Computed values

| crystal | symmetry | method | volume per atom [Å3/atom] | measured |
|---|---|---|---|---|
| Rh3LaSi7 | No. 167 | r2SCAN | 15.6 | - |
| lithium vanadyl silicate | No. 129 | r2SCAN+U | 9.9 | volume = 9.98 Å³/atom (293 K, diffraction) |
| Pr7C3Br10 | No. 2 | r2SCAN+rVV10 | 29.2 | - |
| HfTa2Co9 | P-3m1 | r2SCAN | 12.1 | - |
| Pt2Co | No. 194 | r2SCAN | 14.2 | - |
| CrP2Se6 | No. 146 | r2SCAN+rVV10 | 24.3 | - |
| ZnAuMg | No. 6 | PET-MAD-S 1.6 (machine-learned potential) | 16.6 | - |
| CdSrCs2Br6 | No. 225 | HSE06 | 38.5 | - |